Simulation summary

Na2LiMnH6 in Fm-3m was studied in DFT (r2SCAN), where its energy of formation equals -0.24 eV per atom.

TiTaFeCo in F-43m was studied in DFT-LDA (remark: doubtful: it includes the strain energy of another functional's geometry), where its energy of formation equals -0.29 eV per atom.

CuAgSi2N2O2 in Pm was studied in MACE-MPA-0 (machine-learned potential), where its energy of formation equals -1.29 eV per atom.

Ca2CuZn in R3m was studied in r2SCAN+rVV10, where its energy of formation equals -0.14 eV per atom.

Within r2SCAN+rVV10, Rb2PbGeI6 in Fm-3m is found to have an energy of formation of -0.95 eV per atom.

Within r2SCAN+rVV10, Cs7O2Br3 in I4/mmm is found to have an energy of formation of -1.60 eV per atom.

Mg2Nb2VO8 in C2/c was studied in r2SCAN+U, where its energy of formation equals -2.94 eV per atom.

Within hybrid DFT (HSE06), Be7C2N2 in Fd-3m is found to have an energy of formation of -0.60 eV per atom.

RbCu2TaSe4 in Ama2 was studied in r2SCAN+rVV10, where its energy of formation equals -0.86 eV per atom.

YAgBi22Al8O48 in P1 was studied in r2SCANh, where its energy of formation equals -1.75 eV per atom.

Within DFT (r2SCAN), SrPdSn in Pnma is found to have an energy of formation of -0.79 eV per atom.

Within hybrid DFT (HSE06), Cu2Ga2W3MoO16 in P1 is found to have an energy of formation of -1.84 eV per atom.

Within PBE+D3, phenakite-type lithium molybdate is found to have an energy of formation of -2.20 eV per atom. Experimentally, it has a formation enthalpy of -1520 kJ/mol (298.15 K, National Bureau of Standards evaluation of thermochemical measurements).

La3Ni7Zn2 in R-3m was studied in DFT (r2SCAN), where its energy of formation equals -0.30 eV per atom.

Within r2SCAN+rVV10, BaEr2Te4 in Pnma is found to have an energy of formation of -1.82 eV per atom.

Within r2SCAN+U+rVV10, LiTl2CrBr6 in P2_1/c is found to have an energy of formation of -1.11 eV per atom.

Within r2SCAN+rVV10, monoclinic bismuth scandate is found to have an energy of formation of -2.61 eV per atom.

Cu2HfP2 in P-3m1 was studied in WC, where its energy of formation equals -0.62 eV per atom.

Within DFT (PBEsol), Heusler Pd2ZrAl is found to have an energy of formation of -0.83 eV per atom.

Cu2BeSiTe4 in Pmn2_1 was studied in HSE06+D3, where its energy of formation equals -0.19 eV per atom.

MgSb2 in Cmce was studied in SevenNet-l3i5 (machine-learned potential), where its energy of formation equals -0.10 eV per atom.

LiTlBr4 in C2/m was studied in PET-OMat-S+D3(BJ) (machine-learned potential), where its energy of formation equals -1.12 eV per atom.

Ba4CaPu3O12 in C2/m was studied in r2SCAN+U, where its energy of formation equals -3.26 eV per atom.

Within BLYP, half-Heusler TiCoSn is found to have an energy of formation of -0.28 eV per atom.